compound, symmetry, system, method, remark, calculated band gap [eV], measured
CdIn2SiP4, I-42m, -, HSE06 hybrid DFT, -, 2.1, -
FeLu2KO6, R-3, -, HSE06 hybrid DFT, -, 2.7, -
Mg3YZn3, P63/m, "(0001) surface, 6.8 Å film", HSE06 hybrid DFT, -, 0.0, -
type-II clathrate Ge, Fd-3m, -, GW (G0W0@r2SCAN), -, 1.4, -
BiLuO4, C2/c, -, DD-RSH-CAM+SOC, doubtful: the result may owe much to the strain of another method's geometry, 3.3, -
hexagonal Co3N, -, "(11-20) biaxial strain, ε = -1%", DFT (PBEsol), -, 0.0, -
InLuSe2, R3m, "(0001) biaxial strain, ε = -0.5%", HSE06 hybrid DFT, -, 1.0, -
Cl, Pbca, P = 4 GPa, HSE12s, -, 3.7, -
Si2Te5, C2/m, -, HLE17, -, 0.0, -
Bi2NaRb4Cs, P-6m2, -, HSE06 hybrid DFT, -, 0.0, -
YAsTe, Pnma, -, r2SCAN+rVV10, -, 0.4, -
Mn2TlKBr6, C2/c, -, r2SCAN+U+rVV10, -, 3.5, -
AgLaTeS, R-3m, -, r2SCAN+rVV10, -, 1.9, -
NpCsO4, P4/mmm, -, HSE06 hybrid DFT, -, 2.5, -
AlInMgSe4, I-4, "(110) biaxial strain, ε = +0.5%", r2SCAN+D3(BJ), -, 2.4, -
KH3F4, R-3c, -, HSE06 hybrid DFT, -, 10.0, -
Mg3N2, P63/mmc, -, HSE06 hybrid DFT, -, 2.5, "Mg3N2 (anti-bixbyite, Ia-3): band gap 2.8 eV"
C10H23NOZn, P-1, -, HSE06 hybrid DFT, -, 5.3, -
PdSrO3, Pnma, -, r2SCAN meta-GGA, -, 0.4, -
CeRaAs2, R-3m, -, HSE06 hybrid DFT, -, 1.0, -
BaLaAu4, Cmmm, -, HSE06 hybrid DFT, -, 0.0, -
orthorhombic In2Ba2O5, -, "(001) biaxial strain, ε = -1%", DD-PBE0+SOC, -, 2.9, "In2Ba2O5 (Ima2): optical gap 2.94 eV (at an unstated temperature, by diffuse reflectance spectroscopy, on a polycrystal)"
Hf3S5Te, P3m1, "+3.6% biaxial strain in the (0001) plane, other dimensions held", HSE06+D3(BJ), -, 0.4, -
Ga5P3As2, Imm2, -, HSE06 hybrid DFT, -, 2.1, "GaAs0.4P0.6 (alloy, F-43m): band gap 2.1 eV (300 K)"